DFT results

orthorhombic MgH2 (Pbcn)
functional: r2SCAN+rVV10
calculated band gap: 4.3 eV

tetragonal AgSH (P41)
functional: HSE06 hybrid DFT
calculated band gap: 3.0 eV

tetragonal GaInN2 (I-42d)
functional: PBE0
calculated band gap: 2.2 eV
observed: In0.5Ga0.5N (alloy, wurtzite, P63mc): band gap = 1.75 eV (film, 295 K, optical absorption)

scheelite-type BaWO4
functional: HSE06@PBE
calculated band gap: 6.4 eV